Computed values

| Compound | Space group | Case | experimental value | Functional | Result |
|---|---|---|---|---|---|
| VMoN | I41md | - | - | MACE-MPA-0 (machine-learned potential) | mean atomic volume 11.2 Å³ per atom |
| spinel zinc orthosilicate | - | - | Zn2SiO4 (R-3): volume 12.42 Å³/atom (diffraction) | PBEsol | mean atomic volume 9.7 Å³ per atom |
| La2NiRhO6 | P21/m | - | - | r2SCAN+U | enthalpy of formation -2.50 eV/atom |
| beta-cristobalite silicon(IV) oxide | I-42d | -2% [001] uniaxial strain | - | PET-OMAD-S+D3(BJ) (machine-learned potential) | E_strain 1.174 meV per atom; uniaxial stress (tension positive) -1.285 GPa |
| K2TiB2O6 | R-3m | - | - | G0W0 from r2SCAN | computed smallest vertical QP gap minus fundamental QP gap (G₀W₀ without e–h interaction) 0.00 eV |
| cubic perovskite CsCdBr3 | Pm-3m | - | CsCdBr3 (P63/mmc): optical gap 4.1 eV (experimental value quoted from earlier work) | HSE06 | computed minimum direct band gap 2.42 eV |
| rhombohedral Al4C3 | R-3m | - | formation enthalpy -0.309 eV/atom (298 K) | r²SCAN | enthalpy of formation -0.22 eV/atom |
| V4FeOsSi2 | Pm | - | - | r²SCAN | enthalpy of formation -0.49 eV/atom |
| infinite-layer CuCaO2 | - | - | - | PBEsol | lowest optical-branch frequency at the BZ center (negative for an imaginary mode) 114.6 1/cm; phonon-limited in-plane resistivity ρab at 300 K 4.266 micro-ohm cm; e-ph resistivity at 300 K (I ∥ c) 237.8 micro-ohm cm; λ 0.110; electron mean free path λ (300 K) 30.65 nm |
| zinc blende boron nitride | - | +1.5% [110] uniaxial strain | BN (hexagonal (h-BN), P63/mmc): smallest direct gap 6.45 eV (film, doped, 300 K, photocurrent excitation spectroscopy) | HSE06@PBE | computed direct gap Eg,dir 10.32 eV |
| VCoO4 | Fmm2 | - | - | r²SCAN | ρ_calc 4.45 g/cm^3; formation energy ΔEcp relative to the most competing phases 191 meV per atom; atomisation energy per atom 5.26 eV/atom; DOS(EF) 0.19 per eV per atom |
| NbMoN2 | P-6m2 | - | - | SevenNet-0 (machine-learned potential) | lowest optical-branch frequency at the BZ center (negative for an imaginary mode) 54.07 1/cm |
| NiMnLiSi | F-43m | double counting: fixed, kelvin: 1200 | - | PBEsol+DMFT at 1200 K with a fixed double counting | relative DMFT spectral weight of the magnetic ions at the poorer gap edge (taken as 0 for no gap or a gap set by a wide band) 0.0 % |
| AlSc2C2Cl | R3m | - | - | r2SCAN+rVV10 | enthalpy of formation -1.06 eV/atom |
| LuRb3I6 | C2 | - | - | r2SCAN+rVV10 | mean atomic volume 50.3 Å³ per atom |
| Hf3N3SeCl | R3m | - | - | r2SCAN+rVV10 | exfoliation energy (E_exf) 16.4 meV Å⁻² |
| copper germanium sulphide | P31 | - | Cu2GeS3 (low-temperature): density 4.46 g/cm³ | r²SCAN | ρ_calc 4.48 g/cm^3; formation energy ΔEcp relative to the most competing phases 12 meV per atom; atomisation energy per atom 3.83 eV/atom |
| Bi(TeO3)F | P21/m | - | - | HSE06 | computed minimum direct band gap 4.60 eV |
| BaCd | Pm-3m | - | - | PBE | computed band gap 0.00 eV |
| NiCuLa2O5 | P4/mmm | - | - | r²SCAN | ρ_calc 7.07 g/cm^3; formation energy ΔEcp relative to the most competing phases 90 meV per atom; atomisation energy per atom 5.81 eV/atom |
| Ga2SeS | P-3m1 | - | - | r2SCAN+rVV10 | ρ_calc 4.51 g/cm^3; formation energy ΔEcp relative to the most competing phases 11 meV per atom; atomisation energy per atom 3.67 eV/atom |
| SnMnO4 | P2/c | - | - | r²SCAN | magnetic moment 0.00 μ_B/atom |
| UFe2SiC | Cmcm | wavelength: 450, thickness: 10 | - | PBEsol | lowest of the three principal plasma energies 2.09 eV; power reflection coefficient at 450 nm 48 %; −ε1/ε2 at 450 nm 0.06; L* colour parameter 80; CIELAB a* -1; CIELAB b* 8 |
| SnAu2La | P63/mmc | - | - | r²SCAN | ρ_calc 11.19 g/cm^3; formation energy ΔEcp relative to the most competing phases 0 meV per atom; atomisation energy per atom 4.29 eV/atom; DOS(EF) 0.51 per eV per atom |